DFT results

In2Cu2TeS3 [C2] (at 300 kelvin) was studied in r2SCAN, where its cubic force at classical thermal amplitudes (% of harmonic) equals 23, its percent 4-phonon contribution to τ⁻¹ of heat-carrying phonons equals 17 and its coherences' conductivity κ_C as a percentage of total lattice thermal conductivity equals 2.
Within AMSET without the carriers' screening of phonons (r²SCAN's bands fitted to HSE06's, without spin-orbit coupling), Zn3SeS2 [Cc] (temperature: 900, bands: hse06, carriers: holes, doping: 19) is found to have a p-type carrier mobility at 900 K computed with AMSET of 6 cm²/Vs, a second-best-axis μ_p at 900 K computed with AMSET of 6 cm²/Vs, a relative contribution of polar optical phonons to hole scattering in the pure crystal at 900 K of 93 %, a polar optical phonon scattering rate of holes in the pure crystal at 900 K of 307.7 per ps, a hole mobility at p = 10¹⁹ cm⁻³ and 900 K (AMSET) of 6 cm²/Vs and a σ (p = 10¹⁹ cm⁻³, 900 K, AMSET) of 9 S/cm.
Within r2SCAN, GaCd2AgS4 [I-42m] (remark: signs depend on the cell's orientation) is found to have a second-harmonic generation coefficient d14 of -13.0 pm/V.
AlV3 [Cmcm] was studied in HISS+SOC, where its average DOS within approximately ±0.2 eV of the Fermi level equals 0.214 states/eV per atom.
TlCdSb [Pnma] was studied in r²SCAN+rVV10, where its enthalpy of formation equals -0.11 eV atom⁻¹.
AgGaSi2As4 [I-4] was studied in r2SCAN, where its enthalpy of formation equals -0.13 eV atom⁻¹.
Within r²SCAN+rVV10, C2H6N4S [P-1] is found to have a Pugh ratio (K/G) of 3.41, a v_l of 3.64 km/s, a sound velocity v_T (shear mode) of 1.67 km/s, a mean acoustic wave velocity of 1.88 km/s, a Debye temperature θ_D of 257 K and a minimal lattice thermal conductivity (k_min) of 0.82 W/(m K).
nickel arsenide sulfide [Pmn21] was studied in HISS, where its V/N equals 15.4 Å^3/atom. Experiment gives NiAsS (P213) a volume of 15.28 Å³/atom (diffraction).
HgTeSe2 [C2/m] was studied in r²SCAN+D3(BJ) (remark: doubtful), where its m_e* equals 0.24 m_e.
CrLa6O12 [R-3] was studied in r²SCAN shifted to the HSE06 gap, where its long-wavelength limit of the optical refractive index n_∞ equals 2.36, its ion-clamped dielectric constant equals 5.58, its n at 589 nm equals 3.11, its Δn(λ → ∞) equals 0.072, its birefringence at 589 nm equals 0.003 and its direct absorption edge (α = 1 μm⁻¹) equals 2.11 eV.
Within HSE03, In3Rh2 [P-3m1] (under 4 GPa) is found to have a lowest zone-center optical phonon frequency (negative if imaginary) of 110.4 1/cm.
IrBiAs [P21/c] was studied in r2SCAN, where its shear modulus G equals 80.2 GPa, its elastic modulus (E) equals 200 GPa, its negative ratio of transverse to axial strain equals 0.25, its theoretical density equals 12.4 g/cm3, its bulk modulus of elasticity equals 130 GPa and its A^U equals 0.42.
Within r2SCAN, AgRu2Sc8 [Imm2] is found to have a principal component of the electric field gradient at the ruthenium site of 11.8 ×10²¹ V/m², a (V_xx − V_yy)/V_zz at the Ru site of 0.48, a modulus of the ruthenium nuclear quadrupole coupling e²Qq/h of 132 MHz, a highest zero-field quadrupole resonance frequency of the Ru nuclei of 38.0 MHz, a principal component of the electric field gradient at the silver site of -4.85 ×10²¹ V/m² and a (V_xx − V_yy)/V_zz at the Ag site of 0.27.
Within r2SCAN, AgAsSe [P21] is found to have a theoretical density of 6.06 g/cm3.
C16H14N2OS [P21] was studied in r²SCAN+rVV10, where its energy offset between the first and second valence bands equals 0.00 eV.
Within r2SCAN, Al3MnSr [Pm-3m] is found to have a solar absorptance of an opaque sample of 56 %, a visible light transmission (VLT) through a 10 nm film of 23 % and an average interband ε₂ between 800 and 2500 nm of 13.
Within r2SCAN, PtIrMo2 [Pmm2] is found to have an absorption cross section per unit volume of a small sphere in water from 400 to 700 nm of 6.7 μm²/μm³ and an absorption cross section per unit volume of a small sphere in water from 700 to 1350 nm of 4.1 μm²/μm³.
TaTiSr2O6 [Fm-3m] was studied in r2SCAN, where its transport spin polarisation P_t (negative for minority spin) equals 0.00 %, its minimum directional plasma frequency equals 3.54 eV, its plasma frequency maximized over polarization directions equals 3.54 eV, its resistivity–mean free path product equals 20.3 10⁻¹⁶ Ω m², its ρλ figure of merit along the optimum axis equals 20.3 10⁻¹⁶ Ω m² and its ρ × λ (worst-case axis) equals 20.3 10⁻¹⁶ Ω m².
Within HSE06, the GaCo2Ge2 (0001) surface [P-3m1] (d_slab = 14.1 Å) is found to have an average DOS within approximately ±0.2 eV of the Fermi level of 0.255 states/eV per atom.
Within r2SCAN, the (110) surface of Se2S [C2] is found to have an E_surf of 0.07 J/m^2.
Within r²SCAN+U, V2CaO4 [C2221] is found to have a pressure derivative of the highest mode frequency of 3.3 cm-1/GPa, a mode Grüneisen parameter γ(ω_max) of 0.93, a minimum mode Grüneisen parameter for frequencies at or above 50 cm-1 of 0.62 and an incompressibility of 183 GPa.
RbAg2OsBr8 [P-1] was studied in r²SCAN+rVV10, where its DOS at the Fermi level (SOC included) equals 0.40 per eV per atom.
Bi5InSr2 [I4/mmm] was studied in r²SCAN+rVV10, where its imaginary part of the interband dielectric function at 0.5 eV equals 89, its imaginary part of the interband dielectric function at 0.75 eV equals 75, its imaginary part of the interband dielectric function at 1 eV equals 55, its imaginary part of the interband dielectric function at 1.25 eV equals 37, its imaginary part of the interband dielectric function at 1.5 eV equals 30 and its imaginary part of the interband dielectric function at 2 eV equals 15.
Within r²SCAN+U+rVV10, MnSbF2 [R-3m] (remark: elastically unstable) is found to have a C11 of 94.6 GPa, a C12 of 55.9 GPa, a C13 of 9.5 GPa, a C33 of 23.0 GPa, a C44 of -1.5 GPa and a C14 of 0.1 GPa.